Simulation summary

Compound & Space group & System & Theory & Remark & Result & observed \\
\hline
CsRb$_2$P & Fm$\bar{3}$m, No. 225 & - & r2SCAN+rVV10 & - & density 3.87 g/cm³; energy above competing phases 0 meV/atom; cohesive energy 1.81 eV/atom & - \\
alpha-Ti & - & - & DFT-r2SCAN & - & density of states within about 0.2 eV of the Fermi level 0.902 states/eV per atom; mean Fermi velocity 3.159 10⁵ m/s; Drude plasma energy (mean over directions) 3.906 eV; Drude plasma energy (in the basal plane) 3.844 eV; Drude plasma energy (along c) 4.027 eV; resistivity times mean free path, ρλ (mean over directions) 12.07 10⁻¹⁶ Ω m² & plasma energy = 2.52 eV (Drude fit by eye to infrared optical constants) \\
NaMg$_4$AlP$_4$ & C2/m, No. 12 & NSP calculation & DFT-r2SCAN & - & density 2.27 g/cm³; cohesive energy 3.29 eV/atom & - \\
Ca4MgGe2N6 & Fddd & - & DFT-r2SCAN & - & volume 14.3 Å³ per atom & - \\
Ag2Mn3O8 & C2 & - & r2SCAN+U & - & largest atomic moment 2.65 μB; magnetisation 0.55 T; lead of parallel spins over the best other order 3 meV per magnetic atom & - \\
ZrCoAs & F$\bar{4}$3m, No. 216 & - & DFT (LDA) & - & lowest optical phonon at the zone centre (negative if imaginary) 228.9 cm⁻¹ & - \\
Ca3In2P4 & Pnnm & - & r2SCAN+rVV10 & - & volume 23.7 Å³ per atom & - \\
BaGd2NiO5 & Immm & - & r2SCAN+U & - & largest atomic moment 6.86 μB; magnetisation 0.00 T; lead of parallel spins over the best other order -22 meV per magnetic atom & - \\
LaSO(110) surface & Cmce, No. 64 & 8.0 Å thick film & HSE06@PBE & - & surface ionization energy 4.38 eV & - \\
In2ScN3 & P-3m1 & - & DFT-PBEsol & - & elastic constant C13 99.93 GPa; elastic constant C33 354.0 GPa; elastic constant C44 92.09 GPa; Poisson's ratio (Hill average) 0.257; longitudinal speed of sound in a polycrystal 6.815 km/s; transverse speed of sound in a polycrystal 3.896 km/s & - \\
TaWCo$_6$ & P$\bar{6}$m2, No. 187 & - & DFT-r2SCAN & - & density of states within about 0.2 eV of the Fermi level 0.881 states/eV per atom; shear modulus (Hill average) 149.1 GPa; Young's modulus (Hill average) 382.3 GPa; elastic constant C11 503.0 GPa; elastic constant C12 201.4 GPa; elastic constant C13 168.7 GPa & - \\
zincite (ZnO) & - & under biaxial strain of +1% in the (0001) plane & DFT-HSE06 & - & theoretical band gap 2.52 eV & unstrained ZnO (adamantine, P63mc): band gap = 3.3 eV (300 K) \\
hcp Cd & P6$_3$/mmc, No. 194 & uniaxial strain ε = +1.6% along [0001] & DFT-r2SCAN & - & resistivity at 300 K 18.7 μΩ cm & unstrained Cd (hcp, P63/mmc): resistivity = 6.8 μΩ cm (293 K) \\
KLu$_2$SbTe$_2$ & P$\bar{3}$m1, No. 164 & - & DFT-r2SCAN & - & density 6.58 g/cm³; energy above competing phases 8 meV/atom; cohesive energy 4.22 eV/atom & - \\
CsNaP$_2$ & P2$_1$2$_1$2$_1$, No. 19 & - & r2SCAN+rVV10 & - & net moment 0.00 μB per atom & - \\
LiRuAs & P4/nmm, No. 129 & - & DFT-r2SCAN & - & net moment 0.00 μB per atom & - \\
cubic perovskite CsCaF$_3$ & - & - & PBE+D3(BJ) & doubtful & hole mass (harmonic mean over directions) 3.652 m_e & - \\
Mn$_2$PtGa & P4/mmm, No. 123 & - & DFT-r2SCAN & - & density 10.55 g/cm³; energy above competing phases -10 meV/atom; cohesive energy 4.28 eV/atom; states at Fermi level 0.29 per eV per atom & - \\
SnPb$_3$Te$_4$ & Pm$\bar{3}$m, No. 221 & - & WC & - & energy of formation -0.37 eV per atom & - \\
Cu$_3$VTe$_2$S$_2$ & Cmm2, No. 35 & - & DFT-r2SCAN & - & net moment 0.00 μB per atom & - \\
Rb$_2$AuScCl$_6$ & Fm$\bar{3}$m, No. 225 & - & r2SCAN+rVV10 & - & energy of formation -1.95 eV per atom & - \\
BaWSiN4 & I-4 & - & DFT-PBE & - & volume 18.1 Å³ per atom & - \\
CsNa$_2$AuO$_2$ & Pnnm, No. 58 & temperature: 300 & Boltzmann equation in PET-MAD, on a structure that the potential relaxed and DFT didn't & - & share of the lattice thermal conductivity that is tunnelling between modes at 300 K by the Boltzmann equation in a learned potential 10 %; share of the heat-carrying phonons' scattering that is by four-phonon collisions at 300 K by the Boltzmann equation in a learned potential 13 %; free path beyond which half of the heat is carried at 300 K by the Boltzmann equation in a learned potential 10.2 nm & - \\
RbLuS2 & R-3m & - & DFT-r2SCAN & - & density 5.16 g/cm³; energy above competing phases -197 meV/atom; cohesive energy 4.85 eV/atom & - \\